1. NaPaTiO5 in C2/c: r2SCAN shifted to the HSE06 gap threshold energy for direct absorption of 1 per micrometer 5.67 eV, calculated optical absorption onset relative to E_g 0.28 eV, threshold energy for direct absorption of 10 per micrometer 5.91 eV, α_dir(589 nm) 0.00 per μm, ideal solar cell efficiency η (thickness L = 0.5 μm, direct absorption) 0.0 %
2. Sn5PbSiO8 in Imm2: MACE-MPA-0+D3(BJ) (machine-learned potential) (remark: doubtful: the cell and its end members may not have kept one structure) mixing energy relative to Sn6SiO8 and Pb6SiO8 in the F-43m structure -5.737 meV per atom
3. BaGa2Si2O8(110) surface in C2/c, terminated by O over Si, from the bulk band edges: DFT (r2SCAN) surface electron affinity 2.9 eV
4. ordered TiIn0.5Al0.5 in P4/mmm, ε_biax = -0.8% in the (100) plane: DFT (PBEsol) volume per atom 17 A^3/atom
5. Y6InSi2Se3 in C2/m: r2SCAN+rVV10 colour parameter L* 68, a* value 1, b* 5, C* 6
6. Zr6NiGe2 in P-62m: DFT (r2SCAN) modulus of rigidity 62.9 GPa, modulus of elasticity in tension 162 GPa, Poisson's ratio 0.28, theoretical density 7.03 g/cm^3, bulk modulus 124 GPa, universal anisotropic index 0.15
7. Ba2ZnF6 in I4/mmm, (101) surface, ending in half a plane of F over Ba, from the bulk band edges: hybrid DFT (HSE06) VBM depth below vacuum 8.4 eV
8. α-VTeO4 in P21/c: r2SCAN+U+rVV10 K_0 46 GPa
9. BaFe2F8 in C2: r2SCAN+U antiferromagnetic ordering temperature 119 K, T_MF 240 K, Weiss temperature θ_W -251 K, magnon band width 25 meV, speed of the fastest magnons 8.8 km/s, slowest spin-wave velocity v_sw 2.1 km/s
10. ordered In0.25Al0.75Sb in P-43m, O_{Sb}, growth conditions most conducive to defect formation: r2SCAN+rVV10 with HSE06 band edges formation energy (charge +1, Fermi level at VBM) 2.97 eV, formation energy (charge 0, Fermi level at VBM) 3.57 eV, formation energy (charge -1, Fermi level at VBM) 3.76 eV, formation energy (charge -2, Fermi level at VBM) 5.51 eV, formation energy (charge -3, Fermi level at VBM) 7.31 eV
11. zero-dimensional perovskite Cs4PbBr6 in R-3c: r2SCAN+rVV10 high-frequency edge of the phonon DOS 131 cm-1, highest LO phonon frequency at Γ 131 cm-1, first moment of the normalized phonon density of states 68 cm-1, Debye characteristic temperature from the first moment of the phonon spectrum 130 K, widest phononic band gap 0 cm-1, vibrational zero-point energy 12.6 meV per atom
12. ZrRh6Ge4 in P-6m2: DFT (r2SCAN) electric field gradient V_zz at Zr -4.20 ×10²¹ V/m², asymmetry parameter of the electric field gradient at Zr 0.00, unsigned quadrupole coupling constant (QCC) of Zr 17.9 MHz, Zr NQR frequency ν_NQR (highest line) 5.37 MHz
13. C26H32F2S2 in P-1: r2SCAN+rVV10 electric field gradient V_zz at S 16.6 ×10²¹ V/m², asymmetry parameter of the electric field gradient at S 0.59, unsigned quadrupole coupling constant (QCC) of S 27.8 MHz, S NQR frequency ν_NQR (highest line) 14.7 MHz, electric field gradient V_zz at F 27.4 ×10²¹ V/m², asymmetry parameter of the electric field gradient at F 0.17
14. MgAgInGa in R3m: DFT (r2SCAN) ΔE_f -0.1 eV/atom
15. YSc2AlN4 in R-3m, ε_biax = +0.8% in the (10-10) plane: r2SCAN+D3(BJ)-ATM strain energy E_s 1.935 meV per atom, average in-plane stress (tensile positive) 3.377 GPa
16. ordered Zn0.25Hg0.75Te in R3m, same cell size and shape as ZnCd3Te4: DFT (PBEsol) softest optical mode frequency at q = 0 (negative if unstable) 18.60 cm-1
17. Ba2SrZn9 in R-3m: DFT (r2SCAN) ħω_p (intraband, unscreened) 4.37 eV, energy of the lowest plasmon mode 10.23 eV, LSPR quality factor −ε′/ε″ (λ = 633 nm) 0.19, solar-weighted absorptance of an optically thick sample 36 %, visible light transmittance of a 10 nm film 24 %, hyperbolic bandwidth 0.00 eV
18. cobalt diarsenide in P21/c: DFT (r2SCAN) bandgap pressure coefficient α_P -1.6 meV/GPa, calculated ∂E_g/∂(ln V) 0.23 eV, calculated a_V (lowest direct gap) 0.56 eV, bulk modulus 140 GPa
19. Pd40Cu30Ni10P20 glass (at.%): DFT (r2SCAN) (remark: a learned potential made the glass) Kubo-Greenwood resistivity at 300 K 157 uOhm cm
20. SrLaScO4 in Cmc21: an estimate of Ce³⁺'s light (PBEsol ΔSCF and a learned potential's force constants) estimated ΔE_Stokes(Ce³⁺) 0.78 eV, est. emission FWHM per band (Ce³⁺ doublet, 300 K) 351 meV
21. hexagonal perovskite barium nickel trioxide: DFT (r2SCAN) K_0 99 GPa
22. CaLaGa2 in Amm2: DFT (r2SCAN) electronic DOS at the Fermi energy 0.69 per eV per atom
23. SrCd2 in Imma: DFT (r2SCAN) mean Bader charge on strontium atoms 1.34 e, mean Bader charge on cadmium atoms -0.67 e
24. CeCoAl4 in Cmcm: PET-OMat-S (machine-learned potential) (remark: without LO-TO splitting) highest optical phonon frequency at Γ 405 cm-1
25. SrCoGe2 in Cmcm: DFT (r2SCAN) partial DOS of Sr 4d states at E_F per eV and Sr atom 0.27, partial DOS of Co 3d states at E_F per eV and Co atom 0.96, partial DOS of Ge 4s states at E_F per eV and Ge atom 0.034, partial DOS of Ge 4p states at E_F per eV and Ge atom 0.27
26. BiMnGaO5 in Pbam: r2SCAN+U theoretical density 7.45 g/cm^3, E_compound − E_competing phases -6 meV per atom
27. Ta4NbRh in Cmmm: DFT (r2SCAN) elastic stiffness constant C11 334 GPa, elastic stiffness constant C12 152 GPa, elastic stiffness constant C13 179 GPa, elastic stiffness constant C22 336 GPa, elastic stiffness constant C23 157 GPa, elastic stiffness constant C33 334 GPa
28. MgZr2Rh in P4mm: DFT (PBEsol) elastic stiffness constant C13 70.97 GPa, elastic stiffness constant C33 123.0 GPa, elastic stiffness constant C44 69.16 GPa, ν_VRH 0.271, polycrystalline longitudinal sound velocity 5.032 km/s, shear sound speed (polycrystalline) 2.822 km/s
29. Pt5Ge in C2/m: DFT (r2SCAN) absorption cross section per unit volume of a small sphere in water from 400 to 700 nm 14 μm²/μm³, absorption cross section per unit volume of a small sphere in water from 700 to 1350 nm 3.2 μm²/μm³
30. Sr3Al2Si2 in Immm: DFT (r2SCAN) high-frequency edge of the phonon DOS 400 cm-1, first moment of the normalized phonon density of states 177 cm-1, Debye characteristic temperature from the first moment of the phonon spectrum 339 K, widest phononic band gap 17 cm-1, vibrational zero-point energy 32.9 meV per atom, specific heat at constant volume at 298 K 0.435 J/g·K
31. Si0.53B0.22Ca0.18Y0.07O1.02N0.437 glass: r2SCAN+rVV10 (remark: a learned potential made the glass) harmonic heat capacity at 500 K 0.907 J/g·K, harmonic heat capacity at 600 K 0.965 J/g·K
32. Y4C7 in P21/c: r2SCAN+SOC (remark: The undoped crystal's own electrons and holes change the coefficient by 10 μV/K or more up to 10¹⁹ per cm³ at 300 K, up to 10²⁰ at 600 K and up to 10²⁰ at 900 K, and the second set's often at heavier doping and lower temperature too. Those values, of which some even have their sign reversed, hang on the gap, and on giving electrons and holes the same relaxation time. r2SCAN usually makes a gap too narrow. HSE06 gives these bands a gap of 0.33 eV) intrinsic electrical conductivity in the most conductive direction divided by the relaxation time at 300 K 1.2 ×10¹⁸ per Ω m s, intrinsic electrical conductivity in the most conductive direction divided by the relaxation time at 600 K 4.5 ×10¹⁸ per Ω m s, intrinsic electrical conductivity in the most conductive direction divided by the relaxation time at 900 K 9.1 ×10¹⁸ per Ω m s, undoped σ/τ along the second-best conducting axis at 300 K 0.62 ×10¹⁸ per Ω m s, undoped σ/τ along the second-best conducting axis at 600 K 2.5 ×10¹⁸ per Ω m s, undoped σ/τ along the second-best conducting axis at 900 K 5.2 ×10¹⁸ per Ω m s